Computed values

Crystal	Symmetry	Case	lab value	Method	Remark	Total magnetic moment per atom [Bohr magnetons per atom]
Ca5 O6 V1	C2/m, #12	+2% axial strain along [010] at fixed cross-section	-	GGA-PBEsol	not the ground state	0.25
Tb2PBr2	P-3m1	-	-	r²SCAN	4f moments left out	0.00
Bi2MgRuO6	P21/c	-	-	r²SCAN	-	0.00
Cd1 N1 Sm3	Pm-3m, #221	-	-	HSE06	4f moments left out	0.00
double perovskite La2NiMnO6	P21/c, #14	-	saturation moment per atom 0.425 μB (B-site ordered monoclinic double perovskite, ceramic, 10 K, SQUID-VSM magnetometry)	r2SCAN+U	-	0.50
hexagonal FeScO3	-	-	-	r2SCAN+U	-	0.00
MoCr2Ga	Ama2	-	-	r²SCAN	-	0.00
C3 Fe17 Gd2	R-3m, #166	-	-	r²SCAN	-	1.26